DFT results

* Sn2YTlBr8 [P2/m], 119Sn Mössbauer spectrum: r2SCAN+rVV10 isomer shift at Sn nuclei (CaSnO3 or SnO2 standard) 4.19 mm/s, QS(Sn) 0.34 mm/s, electric field gradient Vzz at Sn -3.99 ×10²¹ V/m², EFG asymmetry parameter η at the Sn site 0.40
* β-iron disilicide: r2SCAN formation energy per atom -0.28 eV atom⁻¹ [experimental value: formation enthalpy = -81.2 kJ/mol (298 K)]
* β-FeB [Pnma]: vdW-DF3-opt2 formation energy per atom -0.39 eV atom⁻¹ [experimental value: formation enthalpy = -71.2 kJ/mol (powder, 298 K)]
* C10H10O4Te2 [P-1]: rVV10 formation energy per atom -0.32 eV atom⁻¹
* CdZn2CuTi2MgSi2 [Amm2]: PET-MAD-S 1.6 (machine-learned potential) K0 103 GPa
* Np2CeBa3O9 [P-3m1]: r2SCAN formation energy per atom -3.39 eV atom⁻¹
* ZnNaK2H5 [I4/mcm]: r2SCAN number of 3p electrons per potassium atom in filled states 6.0, centre of gravity of the occupied K 3p states with respect to the top of the valence band -12.49 eV, number of 3d electrons per zinc atom in filled states 10, centre of gravity of the occupied Zn 3d states with respect to the top of the valence band -5.15 eV, number of 1s electrons per hydrogen atom in filled states 1.6, centre of gravity of the occupied H 1s states with respect to the top of the valence band -1.19 eV
* In3TlH4O4 [P1]: vdW-DF-cx (remark: doubtful: it includes the strain energy of another functional's geometry) formation energy per atom -0.67 eV atom⁻¹
* Ga4Sr3O9 [P-1], oxygen-site chlorine, Wyckoff position 2i (0.3, 0.64, 0.91), at the chemical potential limit that most favours the defect: r2SCAN with HSE06 band edges ΔEf(q = +1) with the Fermi energy at the VBM -1.59 eV, ΔEf(q = -1) with the Fermi energy at the VBM 5.58 eV
* Ba2Pt6AsP [R-3m]: r2SCAN modulus of rigidity (G) 34.0 GPa, Young's modulus 93.5 GPa, lateral contraction ratio ν 0.38, density ρ 12.3 g/cc, modulus of hydrostatic compression 125 GPa, AU 0.35
* LaMnC [P4/nmm]: r2SCAN Weiss constant θ 750 K
* Zn2YbP2 [P-3m1]: r2SCAN CIE L* 64, CIELAB a* 2, b* value -8, C*ab 8
* Nb2LuYO8 [Cm]: HSE06 calculated bandgap energy 4.96 eV
* InZnAgTe3 [Cm], holes: HSE06+SOC thermopower S with 1e+18 carriers/cm³ at 600 K 526 μV K⁻¹, thermopower S with 1e+19 carriers/cm³ at 600 K 333 μV K⁻¹, thermopower S with 1e+20 carriers/cm³ at 600 K 172 μV K⁻¹, thermopower S with 1e+21 carriers/cm³ at 600 K 53 μV K⁻¹
* SrZn2N2 [P-3m1], holes: HSE06+SOC thermopower S with 1e+18 carriers/cm³ at 900 K 718 μV K⁻¹, thermopower S with 1e+19 carriers/cm³ at 900 K 520 μV K⁻¹, thermopower S with 1e+20 carriers/cm³ at 900 K 325 μV K⁻¹, thermopower S with 1e+21 carriers/cm³ at 900 K 154 μV K⁻¹
* Ag3Ti4 [I4/mmm]: r2SCAN formation energy per atom -0.05 eV atom⁻¹
* AuIn11Si12Se36 [C2]: r2SCAN+rVV10 formation energy per atom -0.57 eV atom⁻¹
* Ca4Sb2S [I-42d], electrons: r2SCAN+SOC (remark: The undoped crystal's own electrons and holes change the coefficient by 10 μV/K or more up to 10¹⁸ per cm³ at 900 K, and the second set's often at heavier doping and lower temperature too. Those values hang on the gap, and on giving electrons and holes the same relaxation time. r2SCAN usually makes a gap too narrow. HSE06 gives these bands a gap of 1.60 eV) (S²σ/τ)_max at T = 300 K 16 ×10¹⁰ W/(m K² s), (S²σ/τ)_max at T = 600 K 33 ×10¹⁰ W/(m K² s), (S²σ/τ)_max at T = 900 K 40 ×10¹⁰ W/(m K² s)
* InYBa2Se5 [Cmc21]: r2SCAN and r2SCAN+rVV10 largest component of the Pockels tensor 2.83 pm/V, (n³r)_max 44.2 pm/V, largest n³r divided by the dielectric constant along the field 3.39 pm/V
* MgCaAsBr [P4/nmm]: PBEsol calculated direct gap Eg,dir 1.607 eV
* AlBaLiF6 [P21/c]: r2SCAN band gap Eg neglecting spin-orbit coupling (r2SCAN) 8.51 eV
* CuMn4GaSe8 [I-4m2], neutral Ga-on-Mn antisite, 28-atom cell: r2SCAN+rVV10 N(E) within ~0.4 eV of EF 0.334 states/eV per atom, electron spin polarization in an energy window around EF 92.66 %, total spin magnetic moment of the cell 27.96 Bohr magnetons, largest on-site spin moment 4.100 Bohr magnetons
* Ru2Ba5O10 [C2221], calculated at 300 K: r2SCAN lattice thermal conductivity 1.1 W/(m·K), phonon thermal conductivity of the isotopically pure crystal 1.1 W/(m·K), lattice thermal conductivity including grain-boundary scattering (100 nm grains) 0.97 W/(m·K), phonon thermal diffusivity 0.51 mm²/s, constant-volume volumetric heat capacity ρc_v 2.13 MJ/(m³ K), heat-capacity-weighted phonon–phonon linewidth in per cent of frequency 4.9
* GaLa8Ge5 [I-4]: r2SCAN closest La–Ge contact distance 3.08 Å, closest La–Ga contact distance 3.12 Å